Computed values

OsO2 in P42/mnm was studied in PET-OMAD-S (machine-learned potential), where its compression modulus equals 289 GPa.
Within DFT (PBEsol), AlCoRhTi in #99 is found to have a compression modulus of 202 GPa.
In the lab, LaSe (Fm-3m) shows a bulk modulus of 74 GPa. Within DFT (PBE), NaCl-type lanthanum monoselenide is found to have a compression modulus of 70 GPa.
Experiment gives V (Im-3m) a bulk modulus of 158 GPa. Within DFT-LDA, bcc vanadium metal is found to have a compression modulus of 210 GPa.
BaNiPdAs2 in P21/m (1 + 1 superlattice) was studied in PET-OMat-S (machine-learned potential), where its compression modulus equals 51 GPa.
Within r2SCAN meta-GGA, AsBeNa in #194 is found to have a compression modulus of 48 GPa.
In experiments on CdTe (F-43m), the bulk modulus is 42.4 GPa (cubic, 298 K). zinc-blende CdTe in F-43m was studied in DFT-LDA, where its compression modulus equals 47 GPa.
AsLi2Na in #225 was studied in DFT-LDA, where its compression modulus equals 40 GPa.
RbLuS2 in R-3m was studied in PET-OMAD-S (machine-learned potential), where its compression modulus equals 42 GPa.
Within r2SCAN meta-GGA, CaN2Th in #141 is found to have a compression modulus of 131 GPa.
Within PET-MAD-S 1.6 (machine-learned potential), NbMo2 in I4/mmm is found to have a compression modulus of 167 GPa.
Within r2SCAN meta-GGA, Nb5Se4 in #87 is found to have a compression modulus of 122 GPa.
Ge2RuW in #225 was studied in DFT (PBEsol), where its compression modulus equals 224 GPa.
In the lab, BPO4 (I-4) shows a bulk modulus of 56 GPa (powder, high-pressure X-ray diffraction). cristobalite-type BPO4 in I-4 (+0.5% biaxial strain in the (001) plane) was studied in DFT (PBEsol), where its compression modulus equals 56 GPa.
CdGeSr in #187 was studied in DFT (PBEsol), where its compression modulus equals 43 GPa.
Ag2Si2Sr in #139 was studied in PET-OMAD-S (machine-learned potential), where its compression modulus equals 78 GPa.
Experiment gives AlP (F-43m) at ambient pressure a bulk modulus of 95 GPa. zincblende aluminum monophosphide in #216 (under 6 GPa) was studied in DFT (PBEsol), where its compression modulus equals 111 GPa.
Within DFT (PBEsol), B6HfLu2 in #166 is found to have a compression modulus of 213 GPa.
cubic Laves phase W2Zr was studied in PET-OMAD-S (machine-learned potential), where its compression modulus equals 209 GPa.
NaOH in Pna21 was studied in DFT (PBE), where its compression modulus equals 20 GPa.
PtSiTi in #62 (spin polarisation off) was studied in r2SCAN meta-GGA, where its compression modulus equals 204 GPa.
Within r2SCAN meta-GGA, CaSiN2 (calcium silicon nitride) in #122 is found to have a compression modulus of 150 GPa.
LaNi2P2 in I4/mmm was studied in DFT (PBEsol), where its compression modulus equals 139 GPa.
Within r2SCAN meta-GGA, fluorite-type In2Pt is found to have a compression modulus of 108 GPa.